crystal & symmetry & system & functional & remark & calculated VBM–CBM gap [eV] & observed \\
\hline
RbLi2YCl6 & R-3 & - & HSE & - & 6.7 & - \\
Sr4CoNi3Ga8 & Cm & - & r²SCAN+rVV10 & - & 0.0 & - \\
Li3Cd2RhO6 & C2/m & - & r²SCAN & - & 0.0 & - \\
AgCrSe2 & R3m & - & HSE & - & 0.7 & band gap 0.5 eV (ordered layered phase, single crystal, optical conductivity from reflectivity) \\
Lu2MnTiO6 & P21/c & - & r²SCAN+U & - & 2.1 & - \\
Cs2LiAlF6 & P-3m1 & on the lattice of Cs2LiRhF6 & r²SCAN+D3(BJ) & - & 8.0 & - \\
LaAlS3 & R-3c & - & HSE & - & 2.2 & - \\
hexagonal Cr2N & - & - & LDA & - & 0.0 & band gap 0 eV (metallic, no gap) \\
TaCo2Ni & P4/mmm & - & PBEsol+DMFT & - & 0.0 & - \\
Sc2MnAgC & P4/mmm & - & r²SCAN & - & 0.0 & - \\
Sc4Bi2PSe & P4/mmm & - & HSE & - & 0.0 & - \\
Fr2ThF6 & P-62m & - & r²SCAN & - & 6.7 & - \\
Ag2TiTe3 & C2/m & - & r²SCAN+rVV10 & - & 0.2 & - \\
InGa5BSb7 & R3m & - & r²SCAN+rVV10+SOC & - & 0.0 & - \\
Sb2B3N5 & I-4m2 & - & LDA & - & 0.0 & - \\
wurtzite ZnSe & P63mc & +2% biaxial strain in the (11-20) plane & mBJ & - & 2.6 & unstrained ZnSe (wurtzite, P63mc): band gap 2.83 eV (300 K) \\
La3In2Al2 & C2/m & - & r²SCAN & - & 0.0 & - \\
Rb4KF5 (110) & I4/m & 12.4 Å film & HSE & - & 6.3 & - \\
Rb4ScU3S8 & R-3m & - & HSE & - & 0.2 & - \\
RbLiTeCl6 & P312 & - & HSE & - & 3.9 & - \\
CrCoGaC & P-3m1 & - & r²SCAN & - & 0.0 & - \\
HfTaNb2S8 & C2/m & +2% biaxial strain in the (100) plane & rVV10 & - & 0.0 & - \\
SrZr0.25Hf0.75O3 & Pnma & random alloy & HSE & - & 5.8 & - \\
Fe2CoPd & Cmmm & +0.5% biaxial strain in the (001) plane & GGA-PBEsol & - & 0.0 & - \\
Li3Er2BiS6 & C2/m & - & r²SCAN & 4f levels left out & 2.9 & - \\
Ca3CrO4 & Pmmm & - & HSE & - & 2.2 & - \\
SrMg3Br8 & R-3m & - & r²SCAN+rVV10 & - & 4.6 & - \\
AgPd(IO3)3 & P-1 & - & HSE & - & 3.3 & - \\
Rh3Zn2Sb (11-20) & P-3m1 & 6.5 Å film & HSE & - & 0.0 & - \\
Hg2TaV2S6 & P-1 & - & HSE & - & 0.0 & - \\
Tl3TmSb2Se6 & C2/m & - & HSE & 4f levels left out & 1.1 & - \\
NbTi3Si4 & Pmm2 & - & GGA-PBEsol & - & 0.0 & - \\